Calculated properties

Compound  Space group  Case  Method  Remark  Result  experiment
Mn3Na2PuS6  #12  -  r2SCAN  -  total magnetic moment per atom 0.00 μB/atom  -
Ag2CuIn3La3  #189  -  r2SCAN  -  Cu quadrupolar coupling constant CQ (absolute value) 5.28 MHz; highest pure quadrupole resonance frequency of copper 2.64 MHz; zz component of the Ag electric-field-gradient tensor in its principal axis system 8.95 ×10²¹ V/m²; silver electric field gradient (EFG) asymmetry parameter 0.00; zz component of the In electric-field-gradient tensor in its principal axis system 6.68 ×10²¹ V/m²; indium electric field gradient (EFG) asymmetry parameter 0.26  -
Cs2S6Y2Zr  #12  -  r2SCAN+rVV10 shifted to the HSE06 gap  -  long-wavelength index of refraction 2.22; high-frequency dielectric constant 4.91; real part of the complex refractive index at 589 nm 2.35; long-wavelength Δn 0.122; Δn at 589 nm 0.168; Abbe no. 11  -
Cr4NbSn  #216  -  r2SCAN  -  unscreened Drude plasma energy 4.38 eV; ħω of the lowest plasmon 19.38 eV; percentage of solar radiation absorbed by an opaque slab 37 %; visible light transmittance of a 10 nm film 12 %; ⟨ε2^inter⟩ (800–2500 nm) 41  -
FeGaMgO4  #74  -  r2SCAN+U  -  antiferromagnetic transition temperature 32 K; TMF 54 K; θCW -22 K; magnon band width 11 meV; maximum magnon velocity 2.5 km/s; lowest spin-wave speed c_min 1.0 km/s  -
AsMn2V  #225  -  r2SCAN  -  V 3d partial density of states at the Fermi level per eV per V atom 1.05; Mn 3d partial density of states at the Fermi level per eV per Mn atom 0.84; As 4s partial density of states at the Fermi level per eV per As atom 0.12; As 4p partial density of states at the Fermi level per eV per As atom 0.11  -
wurtzite mercury selenide  -  -  r2SCAN+rVV10  -  DOS at EF with SOC 0.00 per eV per atom  -
Al4AuGa3Sr2  #115  -  r2SCAN  -  average Bader charge of Sr 1.35 e; average Bader charge of Au -2.06 e; average Bader charge of Ga -1.63 e; average Bader charge of Al 1.06 e  -
BaCaCO3F2  P63/mmc  -  r2SCAN+D4  -  lowest Γ-point phonon frequency excluding acoustic modes (imaginary reported as negative) 66.90 cm^-1; ε∞ (isotropic average) 2.697; polarization-averaged long-wavelength refractive index 1.642; Δn (ne − no) -0.090  -
matlockite-type calcium hydride bromide  -  hole transport  HSE06+SOC  -  thermoelectric power (TEP) at 600 K with doping of 1e+18 per cubic centimetre 690 μV/K; thermoelectric power (TEP) at 600 K with doping of 1e+19 per cubic centimetre 493 μV/K; thermoelectric power (TEP) at 600 K with doping of 1e+20 per cubic centimetre 304 μV/K; thermoelectric power (TEP) at 600 K with doping of 1e+21 per cubic centimetre 166 μV/K  -
Mg5Ag4Ge  P4/mmm  -  r2SCAN  -  shortest Mg–Ag bond length 2.86 Å; shortest Mg–Ge bond length 2.89 Å  -
AlCrPt2  #123  with the lattice vectors of CrPt2Ga  r2SCAN+SOC  -  density of electronic states g(E) within roughly 0.4 eV on either side of the Fermi level 0.325 states/eV per atom; largest local magnetic moment (spin contribution) 3.582 Bohr magnetons; highest atom-resolved orbital moment mL in absolute value 0.044 Bohr magnetons  -
InNTiY2  #123  -  r2SCAN  -  interband contribution to ε2 at 0.5 eV 20; interband contribution to ε2 at 0.75 eV 20; interband contribution to ε2 at 1 eV 18; interband contribution to ε2 at 1.25 eV 20; interband contribution to ε2 at 1.5 eV 20; interband contribution to ε2 at 2 eV 18  -
Pd11Zr9  #87  -  r2SCAN  -  CIELAB lightness L* 73; redness (a*) 4; colour coordinate b* 5; C*ab 7  -
CsPZn  #187  -  HSE06  -  lowest Γ-point phonon frequency excluding acoustic modes (imaginary reported as negative) 65.40 cm^-1  -
wurtzite zinc sulfide  #186  uniaxial [11-20] strain of -2.4%  optB88-vdW  -  V/N 20.3 Å³/atom  unstrained ZnS (P63mc): volume = 19.81 Å³/atom (diffraction)
CrO8P2Ra  #12  -  r2SCAN+U  -  saturation magnetization 0.14 T  -
AsAuPt6  #225  -  HISS  -  lowest Γ-point phonon frequency excluding acoustic modes (imaginary reported as negative) -134.2 cm^-1  -
tungsten digermanide (WGe2)  #139  hole transport  HSE06+SOC  -  thermoelectric power (TEP) at 900 K with doping of 1e+18 per cubic centimetre -19 μV/K; thermoelectric power (TEP) at 900 K with doping of 1e+19 per cubic centimetre -18 μV/K; thermoelectric power (TEP) at 900 K with doping of 1e+20 per cubic centimetre -15 μV/K; thermoelectric power (TEP) at 900 K with doping of 1e+21 per cubic centimetre 14 μV/K  -
AlIn2La6(10-10) slab  #189  14.6 Å slab  HSE06  doubtful: it includes the strain energy of another functional's geometry  γ_surf 0.84 J m⁻²  -
D023 hafnium trialuminide  -  -  Eliashberg theory (on r2SCAN's linear response, with PBEsol's spin-orbit correction)  -  linear specific heat coefficient γel (r2SCAN, incl. any SOC correction) 3.01 mJ/(mol K²); anisotropic Eliashberg Tc (r2SCAN, with any spin-orbit correction) 0.0 K; EPC constant λ 0.23; superconducting transition temperature from isotropic Eliashberg theory 0.0 K; r2SCAN λ⟨ω²⟩ with spin-orbit correction where applied 176 meV²; ω_log (r2SCAN, with any SOC correction) 23.0 meV  -
InMgNY2  #123  -  r2SCAN  -  ΔHf -1.01 eV/atom  -
BiCaO5Ti  #14  -  r2SCAN  -  DOS at EF with SOC 0.15 per eV per atom  -
PrRbS2  #166  CB electrons  r2SCAN+SOC  -  peak relaxation-time-normalized power factor at 300 K 12 ×10¹⁰ W/(m K² s); peak relaxation-time-normalized power factor at 600 K 33 ×10¹⁰ W/(m K² s); peak relaxation-time-normalized power factor at 900 K 58 ×10¹⁰ W/(m K² s)  -
CoF2O2  #13  -  r2SCAN+U+rVV10  -  elastic modulus c44 27.0 GPa; elastic modulus c55 4.5 GPa; elastic modulus c66 3.2 GPa; elastic modulus c25 -1.6 GPa; elastic modulus c35 0.6 GPa  -
NaFe2Br6  C2  -  r2SCAN+U+rVV10  -  V/N 30.4 Å³/atom  -
silver indium telluride (AgInTe2)  #122  V_{Ag}, growth conditions most conducive to defect formation  r2SCAN+rVV10 with HSE06 band edges  -  defect formation energy of the 0 charge state for EF at the valence band edge 0.54 eV; defect formation energy of the -1 charge state for EF at the valence band edge 0.57 eV  -
Ag3Pd4Sb  #139  -  r2SCAN  -  real part of the dielectric function at 633 nm -6.1; imaginary part of the relative permittivity at 633 nm 16  -
Bi2Te3  Pnma  -  r2SCAN+rVV10  -  Bi 6s orbital occupancy per atom 2.0; mean energy of the filled bismuth 6s states measured from the valence band edge -10.85 eV; Bi 6p orbital occupancy per atom 2.6; Te 5s orbital occupancy per atom 1.9; mean energy of the filled tellurium 5s states measured from the valence band edge -10.66 eV; Te 5p orbital occupancy per atom 4.3  -
I41/amd Sn(100) on P-31m Ta2N(11-2-1)  -  -  r2SCAN+rVV10  -  W_sep 2.38 J m⁻²; shortest film–substrate distance 2.77 Å; contact potential difference -0.268 eV  -
Bi3Ni4Sb5Y4  #115  -  r2SCAN  -  resistivity–mean free path product along the worst axis 43.5 ×10⁻¹⁶ Ω m²  -
Mg4PdRh  #65  -  PBEsol+DMFT  -  largest local d moment surviving at long times in the paramagnet 0.047 Bohr magnetons; highest instantaneous on-site magnetic moment of the d electrons 0.887 Bohr magnetons; quasi-particle mass in units of the bare band mass 1.027  -